Computed values

## Y2Ru2CP2 (space group C2/m)
r2SCAN results
elastic tensor component C44: 88.0 GPa
elastic tensor component C55: 57.2 GPa
elastic tensor component C66: 52.7 GPa
elastic tensor component C15: -21.8 GPa
elastic tensor component C25: 11.1 GPa
elastic tensor component C35: -23.9 GPa

## CuSnSeF (space group P4/nmm), electrons
r2SCAN + SOC results
remark: The undoped crystal's own electrons and holes change the coefficient by 10 μV/K or more up to 10¹⁸ per cm³ at 600 K and up to 10¹⁹ at 900 K, and the second set's often at heavier doping and lower temperature too. Those values hang on the gap, and on giving electrons and holes the same relaxation time. r2SCAN usually makes a gap too narrow. HSE06 gives these bands a gap of 1.23 eV
S (300 K, doping 1e+18 cm⁻³): -480 uV/K
S (300 K, doping 1e+19 cm⁻³): -286 uV/K
S (300 K, doping 1e+20 cm⁻³): -126 uV/K
S (300 K, doping 1e+21 cm⁻³): -47 uV/K

## In2Sc2YN5 (space group Cm), +1.5% biaxial strain in the (001) plane
DD-PBE0 results
theoretical direct gap Eg,dir: 2.159 eV

## HfSiO4 (space group I41/amd), at 10 GPa
r2SCAN results
lowest optical phonon frequency at Γ (imaginary shown as negative): 108.9 cm⁻¹
isotropic average of the lattice thermal conductivity tensor at 300 K: 25.08 W/(m K)
κ_lat ⊥ c at 300 K: 25.29 W/(m K)
c-axis phonon thermal conductivity κph at T = 300 K: 24.66 W/(m K)
average κL at 300 K (isotopically pure): 25.26 W/(m K)
expt.: HfSiO4 (I41/amd) at ambient pressure: thermal conductivity 13.3 W/(m K) (polycrystal, 97.6% dense, 303 K, laser flash and hot disk)

## OsLi6O6 (space group R-3)
r2SCAN results
O quadrupolar coupling constant CQ (absolute value): 4.13 MHz
highest NQR transition frequency for O: 1.22 MHz

## CuNb2P (space group P21/m)
r2SCAN results
Nb 4d contribution to N(EF) in states per eV per Nb atom: 0.53
Cu 3d contribution to N(EF) in states per eV per Cu atom: 0.082
P 3p contribution to N(EF) in states per eV per P atom: 0.032

## AlTaTiC (space group P63mc)
HSE06 results
theoretical electronic band gap: 0.00 eV

## Lu2PbTe4 (space group P2/m)
phonons at Γ and the response to a field (r2SCAN+rVV10) results
DC dielectric constant specified in the AMSET settings: 26.0
effective polar optical phonon energy: 15 meV

## Sn0.3333O0.6667 glass
r2SCAN+rVV10 results
remark: a learned potential made the glass
Cahill minimum lattice thermal conductivity at 300 K: 0.95 W/(m K)
high-temperature k_min from the Cahill model: 1.1 W/(m K)
longitudinal sound velocity: 5.11 km/s
transverse sound velocity: 2.70 km/s

## Fm-3m Ag(100) on Pm-3m Mg3NF3(100)
r2SCAN+rVV10 with HSE06 band edges results
remark: this method failed a lab check: a barrier's change between two metals on one substrate
electron injection barrier: 2.51 eV
hole injection barrier: 2.97 eV

## C21H28Cl6O3 (space group P1)
r2SCAN+rVV10 results
hull distance: 166 meV atom⁻¹
E_coh: 4.44 eV atom⁻¹
density ρ: 1.58 g/cc

## SrBr2 (space group P4/n)
HSE06 results
theoretical electronic band gap: 5.57 eV

## Tl2BaSe2O8 (space group R-3m)
optB88-vdW results
theoretical electronic band gap: 3.93 eV

## Na2FeO4 (space group Cmcm)
PBEsol+U, of the electrons alone, at long wavelengths results
optical birefringence: 0.043
optical refractive index: 1.859

## FeMg5O6 (space group C2/m)
r2SCAN+U results
density ρ: 4.00 g/cc

## Ag2Sr (space group Imma)
r2SCAN results
mean force-constant self-term for Sr: 52 N/m
mean force-constant self-term for Ag: 54 N/m

## Co4Y3B4C3 (space group I4/mmm)
r2SCAN results
n(C 2p) per atom summed over filled states: 3.3
centre of gravity of the occupied C 2p states with respect to the Fermi energy: -3.12 eV

## AgSi2P3 (space group Cc), temperature: 300
Boltzmann equation in PET-MAD, on a structure that the potential relaxed and DFT didn't results
relative coherence contribution to the lattice thermal conductivity at 300 K (BTE, machine-learned potential): 4.00 %
four-phonon scattering fraction for heat-carrying phonons at 300 K (BTE, MLIP): 12.0 %
κ-weighted median phonon MFP (MLIP, BTE, 300 K): 62.0 nm
300 K lattice thermal conductivity (LTC) along a from the Peierls–Boltzmann equation using a machine-learned potential: 5.40 W/(m K)
b-axis lattice thermal conductivity at 300 K (machine-learned interatomic potential, phonon BTE): 2.89 W/(m K)
lattice thermal conductivity κL in the c direction at 300 K from the phonon BTE with a machine learning interatomic potential: 4.21 W/(m K)

## Zn2Pd3Ca (space group P6/mmm)
r2SCAN results
shear modulus μ: 50.2 GPa
elastic modulus: 131 GPa
lateral contraction ratio ν: 0.30
density ρ: 7.69 g/cc
hydrostatic bulk modulus: 109 GPa
elastic anisotropy index Aᵁ: 0.06

## TaSi2 (space group I4/mmm)
r2SCAN results
ΔEf: -0.36 eV atom⁻¹
expt.: TaSi2 (P6222): formation enthalpy -27.9 kcal/mol, or -0.403 eV/atom (298 K)

## TiGe (space group Pnma), on the lattice of ZrGe
HSE06 results
lowest optical phonon frequency at Γ (imaginary shown as negative): 48.91 cm⁻¹

## Li2CaHfF8 (space group I-4), electrons
r2SCAN + SOC results
remark: The electrons are so heavy that they may hop rather than move in bands, which the calculation assumes
S (600 K, doping 1e+18 cm⁻³): -821 uV/K
S (600 K, doping 1e+19 cm⁻³): -622 uV/K
S (600 K, doping 1e+20 cm⁻³): -424 uV/K
S (600 K, doping 1e+21 cm⁻³): -220 uV/K

## CoRh6Pt (space group C2/m)
r2SCAN results
avg. Bader vol. (Co): 10.2 Å3
avg. Bader vol. (Rh): 13.9 Å3
avg. Bader vol. (Pt): 15.8 Å3

## CdCuAgGeSe4 (space group I-4), Se-site vacancy (V_Se), in the growth that favours it most
r2SCAN+rVV10 with HSE06 band edges results
remark: further charges may be stable
formation energy with the Fermi level at midgap: 1.43 eV

## Pb(111)/monolayer ZrS2 junction
r2SCAN+rVV10 results
work per unit area to rigidly separate the interface: 0.528 J/m²
interfacial spacing: 3.02 angstrom
work function Φ of the contact: 3.90 eV
vacuum-level shift ΔE_vac upon sheet adsorption: 1.36 eV

## ABW-type AlCsSiO4
r2SCAN results
Pugh ratio (K/G): 1.78
P-wave velocity VP: 4.99 km/s
shear-wave speed cs: 2.82 km/s
mean sound speed: 3.14 km/s
θ_Debye: 368 K
amorphous limit of the lattice thermal conductivity: 0.92 W/(m K)

## Ag6Cu3AlIn2 (space group C2/m)
LDA results
density of states N(E) averaged over approximately EF ± 0.4 eV: 0.288 states/eV per atom

## Pd2NiGa (space group Fm-3m)
r2SCAN results
Pd 4d contribution to N(EF) in states per eV per Pd atom: 0.34
Ni 3d contribution to N(EF) in states per eV per Ni atom: 1.12
Ga 4s contribution to N(EF) in states per eV per Ga atom: 0.034
Ga 4p contribution to N(EF) in states per eV per Ga atom: 0.39

## ordered Cd0.125Zn0.875Te (space group P3m1), neutral Te-site vacancy (V_Te) (site 8 of 8), 48-atom cell
HISS results
theoretical largest Eg near the Fermi energy: 2.207 eV
theoretical energy of the lowest unoccupied state relative to the highest occupied state: 2.207 eV

## K3IO5 (space group P4/nmm)
r2SCAN results
hull distance: 18 meV atom⁻¹
E_coh: 3.24 eV atom⁻¹
density ρ: 3.41 g/cc
SOC-corrected formation energy: -1.228 eV atom⁻¹

## Ti0.3Ga0.29Ge0.21Si0.2O1.855 glass
r2SCAN+rVV10 results
remark: a learned potential made the glass
Cahill minimum lattice thermal conductivity at 300 K: 0.96 W/(m K)
high-temperature k_min from the Cahill model: 1.1 W/(m K)
longitudinal sound velocity: 5.10 km/s
transverse sound velocity: 2.88 km/s

## Ca4P2O (space group I4/mmm)
PBEsol results
theoretical direct gap Eg,dir: 1.378 eV